Calculated properties

We ran DFT (r2SCAN) on monoclinic tridymite (SiO2) in Cc (remark: without LO-TO splitting) and found that its ω_max(Γ) is 1265 1/cm. When SiO2 (rutile (stishovite), P42/mnm) is measured, the highest zone-centre phonon is 967 cm⁻¹ (Raman scattering).

We ran SevenNet-0 (machine-learned potential) on SnPb4S2Te3 in Cm (remark: without LO-TO splitting) and found that its ω_max(Γ) is 207 1/cm.

We ran vdW-DF2 on LaAgOSe in P4/nmm (+2% strain along [001], no Poisson relaxation) (remark: without LO-TO splitting) and found that its ω_max(Γ) is 401 1/cm.

When a freestanding sheet of As5P (strained +3% along both in-plane axes) is calculated with DFT (PBEsol) (remark: without LO-TO splitting), the ω_max(Γ) is 363 1/cm.

We ran rVV10 on RuNi3Al4 in P4/mmm (remark: without LO-TO splitting) and found that its ω_max(Γ) is 405 1/cm.

When Zr3AuAl3Si2 in P-62m is calculated with DFT (PBEsol) (remark: without LO-TO splitting), the ω_max(Γ) is 355 1/cm.

We ran DFT (r2SCAN) on BaHgGa2Al in I-4m2 (remark: without LO-TO splitting) and found that its ω_max(Γ) is 228 1/cm.

When Na2SrSnCl6 in R3 is calculated with hybrid DFT (HSE06) (remark: without LO-TO splitting), the ω_max(Γ) is 220 1/cm.

When NaSc2BiO6 in R3 is calculated with revPBE0+SOC (remark: without LO-TO splitting), the ω_max(Γ) is 661 1/cm.

We ran HSE12s on Co2MnAl in P4/mmm (remark: doubtful; without LO-TO splitting) and found that its ω_max(Γ) is 266 1/cm.

When Hf2GaN in P63/mmc is calculated with DFT (PBEsol) (remark: without LO-TO splitting), the ω_max(Γ) is 549 1/cm.

We ran DFT (r2SCAN) on In3GaP3Bi in Pmm2 (remark: without LO-TO splitting) and found that its ω_max(Γ) is 329 1/cm.